DFT results

| Compound | Space group | System | experiment | Method | Remark | Result |
|---|---|---|---|---|---|---|
| 4H hexagonal Ag | - | Ni(Ag) (site 1 of 2), site fraction 1/36 | - | DFT (r2SCAN) | - | average DOS within approximately ±0.4 eV of the Fermi level 0.292 states/eV per atom |
| In5AlP6 | P-31m, no. 162 | - | - | SCAN | - | average DOS within approximately ±0.4 eV of the Fermi level 0.323 states/eV per atom |
| Cu5Si2S7 | P1, no. 1 | As(Si), site fraction 1/4 | - | r2SCAN+SOC | - | average DOS within approximately ±0.4 eV of the Fermi level 0.385 states/eV per atom |
| NiCo2Ta | P4/mmm, no. 123 | neutral Co(Ni), simulation box of 32 atoms | - | DFT (PBEsol) | - | average DOS within approximately ±0.4 eV of the Fermi level 0.773 states/eV per atom; DOS spin polarization near EF -28.33 %; total spin moment per cell 6.8 μ_B; highest spin moment of any atom 0.461 μ_B |
| Zr6RuPt2Si6 | Immm | - | - | DFT (r2SCAN) | - | average DOS within approximately ±0.4 eV of the Fermi level 0.547 states/eV per atom; mixing energy relative to Zr2RuSi2 and Zr2PtSi2 in the Immm structure 4.661 meV/atom |
| Pd7YSi2 | I4/mmm, no. 139 | neutral H(i), simulation box of 30 atoms | - | SCAN+rVV10 | - | average DOS within approximately ±0.4 eV of the Fermi level 0.263 states/eV per atom |
| BiAg3Au4 | Pmma, no. 51 | - | - | SCAN+rVV10 | doubtful | average DOS within approximately ±0.4 eV of the Fermi level 0.267 states/eV per atom |
| Fe2RuBa3O9 | P-3m1, no. 164 | - | - | DFT (PBEsol) | - | average DOS within approximately ±0.4 eV of the Fermi level 0.438 states/eV per atom; DOS spin polarization near EF 27.08 %; Hill shear modulus 88.49 GPa; E_Hill 223.7 GPa; elastic constant C11 289.6 GPa; elastic constant C12 99.90 GPa |
| Zr3CuAu2Ga3Sn3 | P-1 | -2% biaxial strain in the (010) plane | - | MS-PBEl | - | average DOS within approximately ±0.4 eV of the Fermi level 0.406 states/eV per atom |
| CdZn3O4 | Pm-3m, no. 221 | - | - | DFT-LDA | - | average DOS within approximately ±0.4 eV of the Fermi level 0.068 states/eV per atom |
| V2MgO4 | Imma, no. 74 | - | V2MgO4 (tetragonally distorted spinel, I-4m2): ordered moment 0.47 μB (for V, neutron diffraction) | MS-PBEl | - | average DOS within approximately ±0.4 eV of the Fermi level 0.305 states/eV per atom; DOS spin polarization near EF 99.99 %; highest spin moment of any atom 2.030 μ_B |
| ZnHf2C | P63/mmc, no. 194 | Si(C), site fraction 1/8 | - | hybrid DFT (HSE06) | - | average DOS within approximately ±0.4 eV of the Fermi level 0.430 states/eV per atom |